{"formula": "Ra4Re6O19", "sg": "#197", "xc": "r2SCAN", "energy of formation [eV per atom]": -2.16}
{"formula": "Y4Sc2C3S3", "sg": "#15", "xc": "r2SCAN shifted to the HSE06 gap", "refractive index at long wavelengths": 3.30, "electronic permittivity": 10.9, "refractive index at 589 nm": 3.33, "birefringence at long wavelengths": 0.349, "birefringence at 589 nm": 0.383, "onset of direct absorption at 1 per μm [eV]": 1.05}
{"formula": "Sr2Ag3AuSb4", "sg": "#115", "xc": "r2SCAN+rVV10", "energy of formation [eV per atom]": -0.49}
{"formula": "Mn6O7F5", "sg": "C2", "xc": "r2SCAN+U", "net moment [μB per atom]": 0.00}
{"formula": "NiPdSi2", "sg": "#31", "xc": "r2SCAN", "volume [Å³ per atom]": 13.4}
{"formula": "ScFe2Ge", "sg": "P63/mmc", "xc": "PBEsol", "net moment [μB per atom]": 0.77}
{"formula": "Ta2VRu3", "sg": "#65", "xc": "r2SCAN", "states at Fermi level with spin-orbit coupling [per eV per atom]": 0.89, "cohesive energy with spin-orbit coupling [eV/atom]": 6.64}
{"formula": "La2Pt3CuGe4", "sg": "#115", "xc": "r2SCAN", "unscreened plasma energy of free electrons [eV]": 4.69, "least unscreened plasma energy over polarisations [eV]": 3.33, "lowest plasmon [eV]": 15.04, "plasmonic quality −ε1/ε2 at 633 nm": 0.11, "sunlight absorbed by an opaque piece [%]": 43, "daylight through a 10 nm film [%]": 36}
{"formula": "antiperovskite Fe3RhN", "expt.": "net moment = 1.66 μB/atom (from the saturation magnetisation)", "xc": "r2SCAN", "largest atomic moment [μB]": 2.74, "magnetisation [T]": 1.98, "size of the spin polarisation at Fermi level [%]": 78, "lead of parallel spins over the best other order [meV per magnetic atom]": 116}
{"formula": "HfZr3P4", "sg": "#187", "case": "P-6m2 configuration, 15% heteroatomic pairs", "xc": "PBEsol", "volume [Å³ per atom]": 18.0}
{"formula": "Y2Cr2O7", "sg": "#88", "xc": "r2SCAN+SOC", "spin magnetisation [T]": 0.38}
{"formula": "HgCd2SeS2", "sg": "#36", "case": "F replacing S (FS), Δμ at the growth limit of lowest defect ΔHf", "xc": "r2SCAN+rVV10 with HSE06 band edges", "formation energy with Fermi level at valence band top (charge +1) [eV]": -0.12, "formation energy with Fermi level at valence band top (charge -1) [eV]": 2.43}
{"formula": "stannite Cu2MnSnS4", "sg": "I-42m", "expt.": "ordered moment = 4.28 μB (single crystal, for Mn, 2 K, single-crystal neutron diffraction)", "xc": "r2SCAN", "largest spin moment within a sphere [μB]": 4.15}
{"formula": "CuAsF5", "sg": "#15", "xc": "r2SCAN+rVV10", "layer spacing in the crystal [Å]": 3.86, "shortest contact between layers [Å]": 2.45}
{"formula": "Co3CrO8", "sg": "#12", "xc": "HSE06", "sizes of the largest moments within atomic spheres (Cr) [μB]": 1.68, "sizes of the largest moments within atomic spheres (Co) [μB]": 1.07}
{"formula": "Ba2Yb(BO3)2Cl", "sg": "P21/m", "case": "at 300 K", "xc": "r2SCAN", "lattice thermal conductivity within one 100 nm grain (a) [W/(m K)]": 1.4, "lattice thermal conductivity within one 100 nm grain (b) [W/(m K)]": 1.5, "lattice thermal conductivity within one 100 nm grain (c) [W/(m K)]": 0.97}
{"formula": "Pd6GeSb2", "sg": "#189", "xc": "r2SCAN", "electrons per atom (filled shells, Pd 4d)": 9.4, "band centre from the Fermi level (filled shells, Pd 4d) [eV]": -3.59, "electrons per atom (filled shells, Ge 4s)": 1.4, "band centre from the Fermi level (filled shells, Ge 4s) [eV]": -9.96, "electrons per atom (filled shells, Ge 4p)": 2.7, "band centre from the Fermi level (filled shells, Ge 4p) [eV]": -4.81}
{"formula": "CsSrPSe4", "sg": "#11", "xc": "HSE06", "calculated least direct gap [eV]": 2.52, "calculated band gap with spin-orbit coupling [eV]": 2.50}
{"formula": "SrYF5", "sg": "#123", "xc": "r2SCAN", "energy of formation [eV per atom]": -4.34}
{"formula": "HgYAuGa", "sg": "#216", "xc": "rSCAN", "density of states within about 0.2 eV of the Fermi level [states/eV per atom]": 0.368}
{"formula": "Ta3Ni2Si", "sg": "#227", "xc": "r2SCAN", "resistivity at 300 K [μΩ cm]": 260.0}
{"formula": "TlGeBr2Cl", "sg": "#8", "xc": "r2SCAN+rVV10", "electron mass within layers [m_e]": 0.33, "electron density of states mass [m_e]": 0.45, "effective density of conduction states at 300 K [per cm³]": 7.6e+18, "distance to the next conduction band [eV]": 0.07, "hole mass [m_e]": 0.14, "hole mass within layers [m_e]": 0.16}
{"formula": "Y2Sc2Ge2N", "sg": "#139", "xc": "PET-OMAD-S (machine-learned potential)", "lowest optical phonon at the zone centre (negative if imaginary) [cm⁻¹]": 103.3}
{"formula": "AuBiTe", "case": "thin film exposing the (001) face, slab thickness of about 10 Å, indexed in the ordered cell, Bi atoms nearest the surface replaced with Sb", "xc": "LDA", "work function [eV]": 4.59}
{"formula": "VNICl3", "case": "S replacing Cl (S_Cl) (site 3 of 3) in a sheet, 16.7% S doping", "xc": "optPBE-vdW", "remark": "doubtful", "net spin moment of the cell [μB]": 0.498, "largest spin moment on one atom [μB]": 0.107}
{"formula": "C7H8Br2", "sg": "#2", "xc": "r2SCAN+rVV10", "electron density of states mass [m_e]": 4.8, "effective density of conduction states at 300 K [per cm³]": 2.6e+20, "distance to the next conduction band [eV]": 0.00, "hole mass [m_e]": 2.8, "hole density of states mass [m_e]": 3.1, "effective density of valence states at 300 K [per cm³]": 1.4e+20}
{"formula": "V2CoGa", "sg": "#71", "case": "strained +3.38% in shear between [001] and [010]", "xc": "MACE-MPA-0 (machine-learned potential)", "remark": "doubtful: it relaxed to a cell whose proportions differ from the given one's by over 8%", "energy relative to the unstrained cell [meV/atom]": 4.002, "shear stress [GPa]": 2.951}
{"formula": "Sr3GaAlSn2", "sg": "Imm2", "case": "(001) surface, ending in Sr over Sn", "xc": "r2SCAN", "work function [eV]": 2.11}
{"formula": "C13H19N3O5", "sg": "#4", "xc": "r2SCAN+rVV10 shifted to the HSE06 gap", "onset of direct absorption at 1 per μm [eV]": 4.20, "calculated onset above band gap [eV]": 0.03, "onset of direct absorption at 10 per μm [eV]": 4.22, "direct absorption at 589 nm [per μm]": 0.00, "efficiency of an ideal solar cell 0.5 μm thick by direct absorption [%]": 0.0}
{"formula": "Sr2Mg2P3", "sg": "#12", "xc": "HSE06", "calculated least direct gap [eV]": 1.21}
{"formula": "RbKReBr6", "sg": "P-31c", "xc": "r2SCAN+rVV10", "sizes of spin moments (with spin-orbit coupling, Re) [μB]": 1.92}
{"formula": "BaSr3Sb2O", "sg": "#107", "case": "calculated at 300 K", "xc": "r2SCAN+rVV10", "median free path (heat carriers) [nm]": 25, "median speed (heat carriers) [km/s]": 2.0, "median lifetime (heat carriers) [ps]": 11}